First-principles data

1. KNa2HfF8 (space group P2/m): DFT-HSE06 highest F on-site moment magnitude within atom-centered spheres 0.48 μB
2. ludwigite (Mg2FeO2(BO3)): DFT-HSE06 highest Fe on-site moment magnitude within atom-centered spheres 4.02 μB, highest O on-site moment magnitude within atom-centered spheres 0.25 μB
3. NdMn3V4O12 (space group R-3): DFT-HSE06 (remark: 4f moments left out) highest Mn on-site moment magnitude within atom-centered spheres 3.57 μB, highest V on-site moment magnitude within atom-centered spheres 1.49 μB
4. NiMn5Br12 (space group C2/m): DFT-HSE06 highest Mn on-site moment magnitude within atom-centered spheres 4.56 μB, highest Ni on-site moment magnitude within atom-centered spheres 1.65 μB
5. PbV(OH)2F3 (space group P-1): DFT-HSE06 highest V on-site moment magnitude within atom-centered spheres 1.52 μB
6. La2NiTiO6 (space group P21/c): DFT-HSE06 highest Ni on-site moment magnitude within atom-centered spheres 1.71 μB [expt.: ordered moment 2.05 μB (for Ni, 1.5 K, neutron powder diffraction)]
7. RbK2GdCr2O8 (space group C2): DFT-HSE06 highest Gd on-site moment magnitude within atom-centered spheres 6.85 μB, highest Cr on-site moment magnitude within atom-centered spheres 0.75 μB
8. KOs2O8 (space group P-1): DFT-HSE06 highest Os on-site moment magnitude within atom-centered spheres 0.17 μB
9. Y2MgRhO6 (space group R3): DFT-HSE06 highest Rh on-site moment magnitude within atom-centered spheres 0.59 μB
10. Li11Nb12O36 (space group P1): DFT-HSE06 highest O on-site moment magnitude within atom-centered spheres 0.79 μB
11. C10H18CuN2O8 (space group P21/c): DFT-HSE06 highest Cu on-site moment magnitude within atom-centered spheres 0.79 μB
12. FrUF6 (space group R-3): DFT-HSE06 highest U on-site moment magnitude within atom-centered spheres 0.86 μB
13. Bi4Ir6O19 (space group I23): DFT-HSE06 highest Ir on-site moment magnitude within atom-centered spheres 0.66 μB, highest O on-site moment magnitude within atom-centered spheres 0.12 μB
14. Rb2CoPdCl6 (space group R-3m): DFT-HSE06 highest Co on-site moment magnitude within atom-centered spheres 2.59 μB, highest Pd on-site moment magnitude within atom-centered spheres 1.25 μB
15. Mg30ZnVO32 (space group P4/mmm): DFT-HSE06 highest V on-site moment magnitude within atom-centered spheres 2.23 μB
16. AlNb4Te8 (space group R3m): DFT-HSE06 highest Nb on-site moment magnitude within atom-centered spheres 0.67 μB
17. ordered Mg0.5Zn0.5Ni2O4 (space group C2/m): DFT-HSE06 highest Ni on-site moment magnitude within atom-centered spheres 1.72 μB
18. Li4CrTaO6 (space group C2): DFT-HSE06 highest Cr on-site moment magnitude within atom-centered spheres 2.44 μB
19. Ta3VO8 (space group Cm): DFT-HSE06 highest V on-site moment magnitude within atom-centered spheres 2.03 μB
20. Rb2NbBr6 (space group I4/mmm): DFT-HSE06 highest Nb on-site moment magnitude within atom-centered spheres 0.69 μB
21. CsMnP6O18 (space group P-1): DFT-HSE06 highest Mn on-site moment magnitude within atom-centered spheres 2.60 μB, highest O on-site moment magnitude within atom-centered spheres 0.41 μB
22. TbMnO4 (space group I41/amd): DFT-HSE06 (remark: 4f moments left out) highest Mn on-site moment magnitude within atom-centered spheres 1.55 μB
23. Rb2WClF6 (space group P1): DFT-HSE06 highest W on-site moment magnitude within atom-centered spheres 0.44 μB
24. NaPdSnO4 (space group Imma): DFT-HSE06 highest Pd on-site moment magnitude within atom-centered spheres 0.56 μB, highest O on-site moment magnitude within atom-centered spheres 0.14 μB